DFT results

## SrCe4O9 in I-4
r2SCAN results
electronic permittivity by r2SCAN: 5.87

## tetragonal As₂FeRbZn in No. 131
r²SCAN linear response results
magnon bandwidth by linear response: 184 meV
Curie-Weiss temperature by linear response: -1051 K
magnon speed by linear response: 75.7 km/s

## monoclinic Li₂Mo₂O₇ in No. 5
r2SCAN results
formation energy: -2.19 eV per atom

## diamond cubic Sn, uniaxial strain ε = -2% along [111]
PBE results
volume: 36.9 Å³ per atom
measured: unstrained Sn (Fd-3m): volume = 34.19 Å³/atom (diffraction)

## orthorhombic BLu₂N in No. 63
PBE results
net magnetic moment: 0.00 μB per atom

## zinc-blende AsB, (001) plane strained biaxially by +3%
PBE results
mean electron effective mass: 0.31 electron masses

## macedonite (O₃PbTi), P = 5 GPa
PBE results
remark: doubtful
mean electron effective mass: 0.77 electron masses

## Fe2OF4·4H2O in C2/m
r²SCAN+U+rVV10 results
lead of parallel spins over the best other order: -203 meV per magnetic atom

## MoS2: monolayer MoS2 with 2 C and 1 O added, and 2 S removed, structure 4cab3f
PBEsol results
energy from the start: -1.84 eV

## tetragonal AlCl₄Cs in No. 82
r2SCAN results
density: 2.67 g/cm³
energy above competing phases: 9 meV/atom
cohesive energy: 3.66 eV/atom

## BaBi2 in Cmcm
r²SCAN+rVV10 results
net magnetic moment: 0.00 μB per atom

## orthorhombic BCu₂GaS₄ in No. 31
r2SCAN results
formation energy: -0.56 eV per atom